Simulation summary

formula & space group & case & functional & volume [Å³ per atom] & measured \\
\hline
AuHgCsS₂ & Cmme & - & r2SCAN+rVV10 & 28.1 & - \\
Cr₄GaN₃ & Cmcm & - & r2SCAN & 10.3 & - \\
Li₃RbTe₂ & C2/m & - & r2SCAN+rVV10 & 28.2 & - \\
NiCo₂Nb₃Si₃ & P3m1 & +2% uniaxial strain along [0001] & SevenNet-l3i5 (machine-learned potential) & 15.3 & - \\
ThCu₂Sb₂ & P3̄m1 & - & PET-OMat-S (machine-learned potential) & 23.8 & - \\
Ga₃Te₂ & P3̄m1 & - & r2SCAN+rVV10 & 28.3 & - \\
Zn₄RbP₃ & P4/mmm & - & r2SCAN+rVV10 & 20.2 & volume = 20.74 Å³/atom (200 K, diffraction) \\
Ca₄SbBr₅ & C2/m & +1.5% uniaxial strain along [010] & r2SCAN & 33.8 & - \\
BeMg3Se2Te2 & Pmm2 & - & vdW-DF3-opt2 & 27.1 & - \\
CuAuSi2 & P2/m & - & r2SCAN & 17.2 & - \\
BaNpMoO6 & P312 & - & r2SCAN & 16.8 & - \\
USbAsO6 & C2/m & 2 + 2 superlattice & r2SCAN+D3(BJ) & 14.3 & - \\
C₁₇H₁₃N₃O & P1̄ & - & r2SCAN+rVV10 & 9.7 & - \\
Cu₂MgCa₃ & C2/m & - & r2SCAN & 28.2 & - \\
Zr₃SSe₅ & P3m1 & at 4 GPa & HSE06+D3(BJ) & 21.7 & - \\
AlGa₂N₃ & F222 & - & PET-OMAD-S (machine-learned potential) & 11.1 & - \\